a learned potential, quasi-harmonic to first order, at constant pressure, on a structure that the potential relaxed and DFT didn't run on BaCu4Sb12 (Im-3) finished: constant-pressure heat capacity at room temperature from a machine-learning potential = 423 J/(mol K)
PET-OMAD-S (machine-learned potential) run on CaCd₂As₂ (P3̄m1) finished: S(298.15 K) = 201.45 J/(mol K)
r²SCAN, quasi-harmonic to first order, at constant pressure, with the electrons' part, if any run on TmZn₃ (Pnma) finished: constant-pressure heat capacity Cp at room temperature computed with the r2SCAN functional = 99.6 J/(mol K)
PBEsol run on WMoSi₄ (P4/mmm) finished: S(298.15 K) = 123.72 J/(mol K)
PET-OMAD-S (machine-learned potential) run on GaBP₂ (P4̄m2) finished: average linear thermal expansion coefficient at room temperature = 4.623 ×10⁻⁶ K⁻¹, mean Gruneisen parameter ⟨γ⟩ (300 K) = 0.769, constant-pressure heat capacity (Cp) at room temperature = 77.04 J/(mol K), S(298.15 K) = 74.84 J/(mol K)
harmonic phonons (r²SCAN, with PBEsol+U's Born charges) run on holmium manganite (HoMnO₃) (Pnma), element: O finished: ratio of upper to lower edge energy of the lowest-energy phonon gap with the r2SCAN meta-GGA (taken as 1 if gapless) = 1, zero-point energy EZP from r2SCAN phonons = 62.3 meV atom⁻¹, entropy of lattice vibrations at 298 K at the r2SCAN level = 100.0 J/(mol K), lattice specific heat at 298 K in the harmonic approximation (r2SCAN) = 98.0 J/(mol K), r2SCAN mean phonon frequency ⟨ω⟩ of the O sublattice = 419 cm-1, mean force constant of O (r2SCAN) = 181 N/m; vs measured: HoMnO3 (P63cm): heat capacity = 105.7 J/(mol K) (298 K, one fit to own DSC data)
PBEsol run on hexagonal titanium diboride (TiB2) finished: lowest Γ-point phonon frequency excluding acoustic modes (imaginary reported as negative) = 525.6 cm-1, average linear thermal expansion coefficient at room temperature = 4.646 ×10⁻⁶ K⁻¹, CTE perpendicular to c at room temperature = 3.515 ×10⁻⁶ K⁻¹, linear thermal expansion coefficient parallel to the c axis at room temperature = 6.908 ×10⁻⁶ K⁻¹, mean Gruneisen parameter ⟨γ⟩ (300 K) = 1.277, constant-pressure heat capacity (Cp) at room temperature = 43.71 J/(mol K); vs measured: linear thermal expansion coefficient = 7.8 10⁻⁶/K (mean coefficient), linear thermal expansion coefficient = 6.6 10⁻⁶/K (hexagonal, in the basal plane, 298 to 1273 K), linear thermal expansion coefficient = 8.6 10⁻⁶/K (hexagonal, along c, 298 to 1273 K), heat capacity = 43.8 J/(mol K)
PET-OMAD-S (machine-learned potential) run on Be₅Co (F4̄3m) finished: lowest Γ-point phonon frequency excluding acoustic modes (imaginary reported as negative) = 285.3 cm-1, average linear thermal expansion coefficient at room temperature = 11.46 ×10⁻⁶ K⁻¹, mean Gruneisen parameter ⟨γ⟩ (300 K) = 1.411, constant-pressure heat capacity (Cp) at room temperature = 102.78 J/(mol K), S(298.15 K) = 77.34 J/(mol K)
PET-OMAD-S (machine-learned potential) run on AlB2-type niobium diboride (NbB2) (P6/mmm) finished: average linear thermal expansion coefficient at room temperature = 7.692 ×10⁻⁶ K⁻¹, mean Gruneisen parameter ⟨γ⟩ (300 K) = 1.907, constant-pressure heat capacity (Cp) at room temperature = 50.61 J/(mol K), S(298.15 K) = 40.86 J/(mol K); vs measured: linear thermal expansion coefficient = 8 10⁻⁶/K (300 to 1300 K), heat capacity = 48 J/(mol K) (hexagonal), standard entropy = 37.7 J/(mol K) (298 K)
PET-OMAD-S (machine-learned potential) run on zincblende zinc telluride (ZnTe) finished: average linear thermal expansion coefficient at room temperature = 8.342 ×10⁻⁶ K⁻¹, mean Gruneisen parameter ⟨γ⟩ (300 K) = 0.863, constant-pressure heat capacity (Cp) at room temperature = 48.36 J/(mol K), S(298.15 K) = 81.60 J/(mol K); vs measured: linear thermal expansion coefficient = 8.3 10⁻⁶/K, Grüneisen parameter = 0.07 (zincblende, low-temperature limit, from thermal expansion), heat capacity = 51 J/(mol K) (sphalerite, 298 K), standard entropy = 77.8 J/(mol K) (zincblende, 298 K)
PBEsol, quasi-harmonic to first order, at constant pressure, with the electrons' part, if any run on YZn₄Al₄P₈ (P3̄m1) finished: isobaric heat capacity Cp at room temperature (PBEsol) = 374 J/(mol K)
PET-OMAD-S (machine-learned potential) run on rock-salt NaCl (Fm-3m), at 4 GPa finished: average linear thermal expansion coefficient at room temperature = 23.07 ×10⁻⁶ K⁻¹, mean Gruneisen parameter ⟨γ⟩ (300 K) = 1.513, constant-pressure heat capacity (Cp) at room temperature = 48.34 J/(mol K), S(298.15 K) = 63.66 J/(mol K); vs measured: NaCl (Fm-3m) at ambient pressure: linear thermal expansion coefficient = 40 10⁻⁶/K (300 K), Grüneisen parameter = 1.63 (298 K, thermal expansion); NaCl (cubic, Fm-3m) at ambient pressure: heat capacity = 49.8 J/(mol K) (single crystal); NaCl (halite, Fm-3m) at ambient pressure: standard entropy = 72.1 J/(mol K) (298.15 K)